Formula  Space group  System  Functional  Bulk modulus [GPa]  measured
CaAgSb (calcium silver antimonide)  P63/mmc  -  r2SCAN+rVV10  54  -
Hg2In4O2SeS4Cl2  Pm  -  r2SCAN+rVV10  37  -
HfNbMnFe  P4mm  -  r2SCAN  186  -
In4AlPBi4  Imm2  -  PET-OMAD-S (machine-learned potential)  40  -
Au2P2S6  C2/m  -  r2SCAN+rVV10  28  -
Sr4LiSi4N8F  P4nc  -  r2SCAN  132  -
Ta2La3N5Se2  I4/mmm  -  r2SCAN  125  -
PdAsSe  P213  -  r2SCAN  104  -
ScHf3C4  P2/m  -  r2SCAN  183  -
wurtzite InP  P63mc  -  PBEsol  67  InP (F-43m): bulk modulus 71.1 GPa
Ba2GeTe  Cmcm  -  r2SCAN+rVV10  30  -
Hf-Zr-In compound HfZrIn  I4mm  -  r2SCAN  110  -
ordered Mg0.5Cd0.5Te0.75Se0.25  P-4m2  -  r2SCAN+rVV10  43  -
Hf-Os-Co compound Hf5Os4Co  P4/mmm  -  MACE-MPA-0 (machine-learned potential)  210  -
ScCrO4 (scandium chromium oxide)  I41/amd  -  PBEsol  159  -
NbMnNi4  C2/m  -  r2SCAN  192  -
Dy6TeO12  R-3  -  r2SCAN  160  -
RhLa4Se2S  P2/m  -  r2SCAN+rVV10  70  -
CaScCu2Si2 (calcium scandium copper silicide)  P-3m1  -  SevenNet-0 (machine-learned potential)  75  -
Mg-Ni-Rh compound Mg2NiRh  Fm-3m  -  r2SCAN  115  -
La2Si3  Cmcm  -  r2SCAN  79  -
Mg-Zr-Cu compound Mg2ZrCu  P4/mmm  -  PBEsol  72  -
Mg2Cd2CoCu3  P4mm  1 + 1 superlattice  PBEsol  95  -
La2MgNbO6 (lanthanum magnesium niobium oxide)  P21/c  -  r2SCAN  155  -